formula; symmetry; system; functional; result; measured
Cu₂AcLaGe₂; P3̄m1, #164; -; hybrid DFT (HSE06); computed energy band gap 0.00 eV; -
ordered InP₀.₂As₀.₈; R3̄m, #166; -; DFT (PBEsol); cell volume per atom 22.1 Å³ per atom; -
C₁₂H₂₈Br₁₂Cu₆N₄Pb; R3̄, #148; -; r²SCAN+rVV10; "C11 34.9 GPa; C12 18.7 GPa; C13 13.6 GPa; C33 46.1 GPa; C44 6.0 GPa; C14 -1.1 GPa"; -
Ba4Sb2O; Pnma; -; DFT (r2SCAN); cell volume per atom 38.3 Å³ per atom; Ba4Sb2O (I4/mmm): volume 33.55 Å³/atom (diffraction)
MnCr₂V₈; C2/m, #12; -; DFT (r2SCAN); "mean Bader charge on vanadium atoms 0.27 e; mean Bader charge on chromium atoms -0.61 e; mean Bader charge on manganese atoms -0.95 e"; -
LaNi2Sb2; P4/nmm; -; DFT (r2SCAN); "lightness (L*) 75; color coordinate a* -1; colour coordinate b* 7; colour coordinate C* (CIELAB) 7"; -
InLiTeS₄; Imma, #74; -; DFT (r2SCAN); cell volume per atom 22.9 Å³ per atom; -
C₁₂H₂₄Cl₂CuN₄O₁₈Sr₂; P1̄, #2; -; r²SCAN+rVV10; "mean Bader charge on strontium atoms 1.72 e; mean Bader charge on copper atoms 1.19 e; mean Bader charge on carbon atoms 0.98 e; mean Bader charge on oxygen atoms -1.26 e; mean Bader charge on nitrogen atoms -1.29 e; mean Bader charge on hydrogen atoms 0.54 e"; -
AlScGe; I4/mmm, #139; Pb replacing Ge (Pb(Ge)), substituted fraction x = 1/10; DFT (PBEsol); "cell parameter a 3.959 Å; lattice parameter c 13.76 Å; mean distance between the dopant and its 9 nearest neighbours 2.898 Å; atomic volume change ΔΩ/Ω0 2.316 %"; -
GaHf₄P; I422, #97; -; DFT (r2SCAN); density of electronic states at εF 0.39 per eV per atom; -
PdCa₂O₄; Pbam, #55; -; DFT (r2SCAN); "C44 64.4 GPa; C55 68.9 GPa; C66 63.5 GPa"; -
GdSbO2Br2; P4mm; -; r²SCAN+rVV10; E_form -2.17 eV atom⁻¹; -
AlMnHf; Imma, #74; -; DFT (r2SCAN); "modulus of elasticity in shear 87.3 GPa; Young's modulus E 206 GPa; Poisson's coefficient ν 0.18; theoretical density 8.64 g/cm3; bulk modulus under hydrostatic loading 108 GPa; universal anisotropy factor AU 0.06"; -
copper cadmium germanium selenide; Pmn2₁, #31; Cu-on-Cd antisite (Cu(Cd)), growth conditions most conducive to defect formation; r²SCAN with HSE06 band edges; "ΔEf(q = 0) with the Fermi energy at the VBM 0.73 eV; ΔEf(q = -1) with the Fermi energy at the VBM 0.78 eV"; -
Zn₃Ca₃Te₂O₁₂; Ia3̄d, #230; for T = 600 K; DFT (r2SCAN); "cubic anharmonic force as a percentage of the harmonic force at classical thermal displacements 21; percentage share of four-phonon interactions in the scattering of heat-conducting phonons 8; percentage contribution of tunneling to thermal conductivity 35"; -
CuCaLi₃N₂; Imma, #74; -; DFT (r2SCAN); cell volume per atom 12.7 Å³ per atom; -